Simulation summary

When tetragonal CHN (2 GPa) is calculated with HSE06+D3, the volume is 11.4 Å³/atom.

We ran r2SCAN on Ag2SnSeS2 (space group Cmc21) and found that its volume is 25.6 Å³/atom.

When HfIrSn (space group Pnma) is calculated with r2SCAN, the volume is 19.3 Å³/atom.

When distorted inverse spinel LiCuVO4 is calculated with PBEsol, the volume is 10.1 Å³/atom. In experiments on it, the volume is 10.26 Å³/atom (diffraction).

We ran r2SCAN on CaCu3 (space group R-3m) and found that its volume is 15.8 Å³/atom.

We ran PBEsol on Hf4RhPd (space group Cmmm) and found that its volume is 18.5 Å³/atom.

We ran MACE-MPA-0 (machine-learned potential) on CaY3Al8 (space group R3m) (-2% isotropic strain within the (0001) plane) and found that its volume is 19.9 Å³/atom.

We ran r2SCAN on wurtzite-stannite Cu2MnSiSe4 and found that its volume is 21.7 Å³/atom.